DFT results

Formula & Space group & Case & Functional & Remark & Mean atomic volume [Å3/atom] & expt. \\
\hline
GdZnSn & P63/mmc & - & r2SCAN & - & 23.6 & - \\
orthorhombic SrTiSi2O7 & Cmcm, no. 63 & +1.5% uniaxial deformation along [001] & LDA & - & 12.1 & - \\
cubic MgY3O (magnesium yttrium oxide) & Pm-3m, no. 221 & - & r2SCAN & - & 22.6 & - \\
La6Zn4AlSn & I4/mmm & - & r2SCAN & - & 27.4 & - \\
cubic Mn-Fe-Sn compound Mn2FeSn & F-43m, no. 216 & - & PBEsol & doubtful & 13.0 & - \\
tetragonal NaCuHgSnS4 & I-4, no. 82 & - & MACE-MPA-0 (machine-learned potential) & - & 24.7 & - \\
tetragonal Ti-Au compound TiAu & P4/mmm, no. 123 & - & PBEsol & - & 16.2 & TiAu (Pm-3m): volume 17.23 Å³/atom (diffraction) \\
orthorhombic V-Pt compound V5Pt & Cmmm, no. 65 & - & HSE06 & - & 13.2 & - \\
monoclinic La2PtGe6 (lanthanum platinum germanide) & C2/m, no. 12 & - & r2SCAN & - & 21.7 & - \\
monoclinic C8H7ClFNO & Cc, no. 9 & - & r²SCAN+rVV10 & - & 10.3 & volume 11.09 Å³/atom (293 K, diffraction) \\
monoclinic FePdAs6 (iron palladium arsenide) & C2/m, no. 12 & - & r2SCAN & - & 18.6 & - \\
La2AgAu & Pmn21 & - & r2SCAN & - & 28.1 & - \\
trigonal Ge5Si7 & P3m1, no. 156 & - & GFN1-xTB (tight binding) & - & 22.9 & - \\
SiGeC4N8 & P-43m & - & MACE-MPA-0 (machine-learned potential) & - & 22.8 & - \\
AlCrUO6 & P-31c & - & r²SCAN+U & - & 10.8 & - \\
B2 IrAl & Pm-3m, no. 221 & - & PBEsol & - & 13.4 & - \\